DFT results

At the DFT (r2SCAN) level, cerium monosilicide (space group Pnma) shows a V/N of 24.4 Å³/atom. Experimentally, it has a volume of 24.42 Å³/atom (diffraction).